Simulation summary

r2SCAN+rVV10 with HSE06 band edges predicts that a WO₃(001)/Cu₃VSe₄(100) stack has a valence offset (film less substrate) of -2.52 eV and a conduction offset (film less substrate) of -2.55 eV. r²SCAN gives Pr₂Pd₂O₇ (Fd3̄m) a volume of 13 Å³/atom. GGA-PBEsol predicts that YN (P6₃/mmc) ([11̄00], [112̄0] shear strain component = +3%) (remark: doubtful) has a mean electronic relative permittivity of 7.654 and a long-wavelength refractive index (mean over directions) of 2.767. r2SCAN with HSE06's shift predicts that Ge₅₀Sb₁₃Se₁₆S₂₁ glass (remark: a learned potential made the glass) has a refractive index at 1550 nm of 4.197. r²SCAN predicts that LaPdCuSi₂ (I4̄m2) has a unscreened plasma energy of free electrons of 5.39 eV, a least unscreened plasma energy over polarisations of 4.95 eV, a lowest plasmon of 14.34 eV, a plasmonic quality −ε1/ε2 at 633 nm of 0.02, a sunlight absorbed by an opaque piece of 45 % and a daylight through a 10 nm film of 35 %. MACE-MPA-0 (machine-learned potential) predicts that AlInGa₂S₄Se₂ (P1) (under uniaxial strain of +2.4% in the [010] direction) has a lowest optical phonon at the zone centre (negative if imaginary) of 35.48 cm⁻¹. GGA-PBEsol gives Fe2RhCo2NiGa2 (P-4m2) a density of 9.316 g/cm³, a mean distance to the nearest neighbour of 2.470 Å, a lattice constant a of 4.033 Å, a lattice constant c of 5.814 Å and a mean distance from the Rh site to its 12 nearest neighbours of 2.629 Å. PET-OMat-S+D3(BJ) (machine-learned potential) predicts that BeCd4Se5 (I-4) has a shear modulus (Hill average) of 19.24 GPa, a Young's modulus (Hill average) of 51.66 GPa, an elastic constant C11 of 74.77 GPa, an elastic constant C12 of 41.04 GPa, an elastic constant C13 of 47.04 GPa and an elastic constant C33 of 72.03 GPa. r²SCAN predicts that Cu₂O (Cmcm) has an electron density of states mass of 1.8 m_e, an effective density of conduction states at 300 K of 6.2e+19 per cm³, a distance to the next conduction band of 1.12 eV, a hole mass of 1.2 m_e, a hole density of states mass of 3.5 m_e and an effective density of valence states at 300 K of 1.6e+20 per cm³. As measured, Cu2O (phase not stated) has a hole mass of 0.7 m_e (yellow exciton series valence band). r2SCAN+U predicts that BiMn₂SnO₆ (P1) has a mean electron mass of 5.00 m_e. r2SCAN+rVV10 predicts that C₁₆H₄₈Ge₄Tl₂P₂ (P1̄) (remark: doubtful) has a hole mass (harmonic mean over directions) of 8.585 m_e. PET-OMat-S (machine-learned potential) predicts that In₄Al₂AsSb₅ (P3m1) (biaxial ε∥ = -1%, (0001) plane) has a lowest optical phonon at the zone centre (negative if imaginary) of 23.44 cm⁻¹. optB86b-vdW predicts that La₂ZnPdO₆ (R3̄) has a hole mass (harmonic mean over directions) of 2.293 m_e. an estimate of Ce³⁺'s light (PBEsol ΔSCF and a learned potential's force constants, scaled to measurement) predicts that LiYGaPN₄ (I4̄) has an estimated energy of Ce³⁺'s 5d-4f emission of 2.71 eV. r²SCAN gives CaScMgPt₂ (I4̄m2) a plasma frequency of 4.05 eV, a rms Fermi velocity of 5.84 ×10⁵ m/s, a resistivity times mean free path of 18.6 ×10⁻¹⁶ Ω m², a lowest plasma frequency of 3.53 eV, a highest plasma frequency of 4.93 eV and a resistivity times mean free path along best axis of 12.8 ×10⁻¹⁶ Ω m². r²SCAN predicts that MnFe₃Al₄ (P4/mmm) has a shear modulus of 72 GPa and a Young's modulus of 182 GPa. DD-RSH-CAM, with the vacuum from r2SCAN predicts that In₂SiB₆O₁₂ (0001) (R3̄) has a surface ionisation energy by DD-RSH-CAM at the most stable face of 6.56 eV. r²SCAN predicts that GaSiO₃ (P3̄1m) (at 600 kelvin) has a frequency below which heat is carried (50%) of 77 cm-1 and a frequency below which heat is carried (90%) of 205 cm-1. GGA-PBEsol gives Y₃CuZn₂ (P3̄m1) a phonon-limited resistivity at 300 K of 80 μΩ cm. GGA-PBEsol gives BaSi₂ (P4₃32) (under uniaxial strain of +1.5% in the [001] direction) a calculated band gap of 0.0 eV. Measurements on unstrained BaSi2 (orthorhombic, BaSi2 type, Pnma) find a band gap of 1.3 eV (300 K, indirect; one of two listed values). HSE gives AgInSe₂ (P3m1) a calculated band gap with spin-orbit coupling of 0.00 eV. When AgInSe2 (I-42d) is measured, the band gap is 1.2 eV (powder, optical band gap). r2SCAN+rVV10 gives PtSnSe₄ (P2/m) (at 300 kelvin) a median speed (heat carriers along the best direction) of 2.1 km/s and a median lifetime (heat carriers along the best direction) of 21 ps. HSE06 + SOC predicts that n-type carriers in K₄Be₃O₅ (C2/c) has a Seebeck coefficient at 900 K (doping 1e+18 per cm³) of -550 μV/K, a Seebeck coefficient at 900 K (doping 1e+19 per cm³) of -353 μV/K and a Seebeck coefficient at 900 K (doping 1e+20 per cm³) of -170 μV/K. r²SCAN gives Sc₄ZrCo (C2/m) a states at the Fermi level per eV per atom of its element (Sc 3d) of 0.74, a states at the Fermi level per eV per atom of its element (Zr 4d) of 1.24 and a states at the Fermi level per eV per atom of its element (Co 3d) of 0.22.